r²SCAN+rVV10 with HSE06 band edges gives N on Se's site in 3R-MoSeS in R3m an acceptor level (−/0) above Ev of 0.08 eV and an acceptor level (−/0) below Ec of 1.30 eV.
r²SCAN gives CrTi2Te2 in I4/mmm a highest magnetic moment on any atom of 3.09 μ_B, a magnetization of 0.00 T, an absolute value of the spin polarization at EF of 0.00 % and an E(lowest non-FM order) − E(FM) of -5 meV per magnetic atom.
r²SCAN with spin–orbit coupling gives TiRuTe in F-43m a r2SCAN+SOC band gap of 0.98 eV.
GGA-PBEsol gives RbPbCl3 (rubidium lead trichloride) in Pnma a magnetic moment of 0.00 Bohr magnetons per atom.
r²SCAN predicts that Sc5Mg4Al in P4/mmm has a real part of the dielectric function at 633 nm of -3.5 and an imaginary part of the dielectric function at 633 nm of 19.
r²SCAN predicts that Y2BeO4 in Pnma has a frequency ω of the strongest infrared-active mode of 317 cm⁻¹, an intensity of the strongest IR band of 999 km/mol, a total infrared intensity of 5763 km/mol and a highest infrared-active longitudinal optical mode frequency of 1091 cm⁻¹.
r²SCAN predicts that VPt2Al4 in R-3m has an average Bader volume of V of 11.7 Å3, an average Bader volume of Pt of 34.8 Å3 and an average Bader volume of Al of 6.7 Å3.
r²SCAN shifted to the HSE06 gap predicts that Rb2AgPu3O12 in R-3m has a long-wavelength index of refraction of 2.29, an electronic dielectric constant of 5.23, a real part of the complex refractive index at 589 nm of 2.57, a birefringence Δn at long wavelengths of 0.106, a double refraction for 589 nm light of 0.283 and a threshold energy for direct absorption of 1 per micrometer of 2.26 eV.
GGA-PBEsol predicts that InBiTa2O8 in P-1 ((001) biaxial strain, ε = -1.6%) has a lowest optical-branch frequency at the BZ center (negative for an imaginary mode) of 55.68 cm⁻¹.
r²SCAN gives Ba2Cu2O5 in Pna2_1 an effective electron mass in the a direction of 2.9 m_e, an electron effective mass along the b axis of 17 m_e and an effective electron mass in the c direction of 38 m_e.
r²SCAN with spin–orbit coupling predicts that electrons in SrLa2O4 in Fd-3m has a thermoelectric power at 900 K and a carrier density of 1e+18 cm⁻³ of -648 uV/K, a thermoelectric power at 900 K and a carrier density of 1e+19 cm⁻³ of -452 uV/K, a thermoelectric power at 900 K and a carrier density of 1e+20 cm⁻³ of -269 uV/K and a thermoelectric power at 900 K and a carrier density of 1e+21 cm⁻³ of -123 uV/K.
r²SCAN gives filled skutterudite LaRu4As12 in Im-3 (remark: metallic, and in good metals electrons carry most of the heat) a Pugh's ratio B/G of 1.66, a longitudinal sound velocity of 5.66 km s⁻¹, a vt of 3.27 km s⁻¹, a mean acoustic wave velocity of 3.63 km s⁻¹, a θ_Debye of 410 K and a lower limit of lattice thermal conductivity of 0.98 W m⁻¹ K⁻¹. Experiment gives it a Debye temperature of 355 K (polycrystal, calorimetric, relaxation calorimetry).
r²SCAN+rVV10 gives melt-quenched amorphous Ge7Sb54Se14Te25 (remark: a learned potential made the glass; this method failed its lab check; its conductivities tend to be low) a 600 K thermal conductivity by the Allen-Feldman (AF) method of 0.163 W m⁻¹ K⁻¹.
MS-PBEl predicts that an As dopant on a Si site in CsCl-type iron monosilicide (substituted fraction x = 1/16) has a density of states within about 0.4 eV of the Fermi energy of 0.426 states/eV per atom.
HSE predicts that NaLaZr2N4 in R-3m has an enthalpy of formation of -1.37 eV/atom.
r²SCAN gives Sr2AuZn4Al3 in P-4m2 a Sr 4d projected DOS at the Fermi level (states/eV per Sr atom) of 0.83, an Au 5d projected DOS at the Fermi level (states/eV per Au atom) of 0.10, a Zn 3d projected DOS at the Fermi level (states/eV per Zn atom) of 0.013 and an Al 3p projected DOS at the Fermi level (states/eV per Al atom) of 0.61.